γ-BaAlF5 (space group P21) by r²SCAN -> electron mass (along b) 0.48 m_e, electron mass (at 3° from [10−1]) 0.54 m_e, electron mass (at 23° from [101]) 0.55 m_e
rhombohedral Na3Mn3USe8 (space group #166) by HSE06 -> calculated gap of one spin 2.94 eV
TlPt2Se3 (space group P-3m1), Cl on Se's site by r²SCAN with HSE06 band edges -> zero phonon line (hole capture at charge 0) 0.52 eV, relaxation energy (hole capture at charge 0) 0.23 eV, mean phonon energy (hole capture at charge 0) 14 meV, lower bound on the Huang Rhys factor (hole capture at charge 0) 15.9, classical barrier to nonradiative capture (hole capture at charge 0) 0.09 eV, emission peak if radiative (hole capture at charge 0) 0.29 eV
rhombohedral Ti2Co3Ga2 (space group #166) by r²SCAN + SOC -> orbital moments (spins along c, Ti) -0.006 μB, orbital moments (spins along a, Ti) -0.006 μB
orthorhombic AgIn2SbTe2 (space group #36), self-trapped hole polaron by r²SCAN+rVV10 (remark: no self-trapped carrier was found) -> trapping energy 0.00 eV
orthorhombic CaPtO3 (space group #63) by B3LYP -> volume 11.8 Å³ per atom [experiment: volume = 11.40 Å³/atom (diffraction)]
orthorhombic Rb2Pt3NpS6 (space group #69) by r²SCAN+rVV10 -> mean electron effective mass 11.00 electron masses
Pb5Ta4O15 (space group P-3c1) by HSE06 -> calculated least direct gap 3.94 eV
monoclinic Cs2MgZn2Se4 (space group #12) by r²SCAN+rVV10 -> hole mass (at 15° from [10−1]) 0.70 m_e, hole mass (along b) 1.4 m_e, hole mass (at 21° from [101]) 2.0 m_e
monoclinic Ba3Cu4Ga2 (space group #12) by r²SCAN -> plasma frequency 2.87 eV, rms Fermi velocity 3.57 ×10⁵ m/s, resistivity times mean free path 24.6 ×10⁻¹⁶ Ω m², lowest plasma frequency 1.60 eV, highest plasma frequency 4.20 eV, resistivity times mean free path along best axis 14.0 ×10⁻¹⁶ Ω m²
monoclinic MgBe8P6 (space group #10) by r²SCAN -> shear modulus 69 GPa, Young's modulus 166 GPa
monoclinic Ni5Pt2(100) surface (space group #12), terminated by a half layer of Ni, with Ni and Ni beneath by r²SCAN -> work function 4.52 eV
orthorhombic Ba2InGaS5 (space group #36), free carriers (electrons) by r²SCAN + SOC -> highest power factor over relaxation time (300 K) 8.8 ×10¹⁰ W/(m K² s), highest power factor over relaxation time (600 K) 18 ×10¹⁰ W/(m K² s), highest power factor over relaxation time (900 K) 27 ×10¹⁰ W/(m K² s)
monoclinic YbTaH7 (space group #11) by r²SCAN -> formation energy -0.35 eV per atom
tetragonal TiNbGe2Sb2 (space group #99) by r²SCAN -> quadrupole coupling size (Nb) 41.0 MHz, highest NQR line (Nb) 6.83 MHz, field gradient Vzz (Ge) -13.5 ×10²¹ V/m², field gradient's asymmetry (Ge) 0.08, quadrupole coupling size (Ge) 64.0 MHz, highest NQR line (Ge) 10.7 MHz
hexagonal NbIr3 (space group #194), constrained to the WIr3 lattice by HSE06 -> lowest optical phonon at the zone centre (negative if imaginary) 123.3 cm⁻¹
tetragonal RuNi5Cu4 (space group #123) by PBEsol -> density 9.739 g/cm³, mean distance to the nearest neighbour 2.480 Å, lattice constant a 2.530 Å, lattice constant c 17.27 Å, mean distance from the Ru site to its 12 nearest neighbours 2.527 Å
cubic HfZr3BN3 (space group #221) by r²SCAN -> bulk modulus 239 GPa
monoclinic MgIn2Sn6 (space group #12) by r²SCAN -> electrons per atom (filled shells, In 5s) 1.1, band centre from the Fermi level (filled shells, In 5s) -6.09 eV, electrons per atom (filled shells, In 5p) 1.9, band centre from the Fermi level (filled shells, In 5p) -3.32 eV, electrons per atom (filled shells, Sn 5s) 1.4, band centre from the Fermi level (filled shells, Sn 5s) -7.69 eV
monoclinic Na2TiSe3 (space group #12) by r²SCAN -> volume 22.5 Å³ per atom
rhombohedral Eu2Co17 (space group #166) by r²SCAN -> density 8.93 g/cm³, cohesive energy 4.44 eV/atom, states at Fermi level 0.90 per eV per atom
Ba14SrPt (space group Amm2) by r²SCAN -> formation energy -0.08 eV per atom
cubic Ta2V6Fe4Ru12ZnGe7 (space group #216), double counting: fixed, bands: r2scan, kelvin: 600 by r²SCAN+DMFT at 600 K with a fixed double counting, paramagnetic -> paramagnet's gap by DMFT 0.0 eV, paramagnet's largest lasting local moment along one axis by DMFT 1.09 μB, largest instantaneous local moment along one axis by DMFT 1.89 μB
trigonal SrNpVO6 (space group #149) by r²SCAN+U -> electrons per atom (filled shells, Np 6d) 1.6, band centre from the valence band top (filled shells, Np 6d) -4.80 eV, electrons per atom (filled shells, Np 5f) 3.6, band centre from the valence band top (filled shells, Np 5f) -2.59 eV, electrons per atom (filled shells, V 3d) 2.9, band centre from the valence band top (filled shells, V 3d) -3.71 eV
orthorhombic CaB2C6 (space group #42) by r²SCAN -> net magnetic moment 0.00 μB per atom
monoclinic ScIn2GaN4 (space group #12), (010) plane strained biaxially by +1.5% by DD-RSH-CAM -> calculated band gap 1.76 eV
Y3Pt2Ga (space group P4/mmm) by r²SCAN+D3(BJ) -> formation energy -1.09 eV per atom
rhombohedral PdPt4Se8 (space group #166) by r²SCAN -> reflectance (450 nm) 48 %, reflectance (550 nm) 46 %, reflectance (633 nm) 46 %, reflectance (650 nm) 45 %
TaW3 (space group R-3m) by r²SCAN -> unscreened plasma energy of free electrons 6.54 eV, least unscreened plasma energy over polarisations 6.34 eV, plasmonic quality −ε1/ε2 at 633 nm 0.12, sunlight absorbed by an opaque piece 37 %, daylight through a 10 nm film 20 %, width of hyperbolic range 0.00 eV
orthorhombic Rb2PdOSe (space group #44) by LAK -> calculated band gap 1.38 eV
rhombohedral Y8SbAs3Te4 (space group #166) by r²SCAN+rVV10 -> bulk modulus 72 GPa
AlSb (110) deposited on GaSb (110) by r²SCAN+rVV10 with HSE06 band edges -> valence offset (film less substrate) -0.490 eV, conduction offset (film less substrate) 0.450 eV [experiment: the interface of GaSb with AlSb: valence band offset = 0.39 eV (in size, (100) face, AlSb on GaSb(100), photoemission), conduction band offset = 0.487 eV (AlSb's edge is the higher, 300 K)]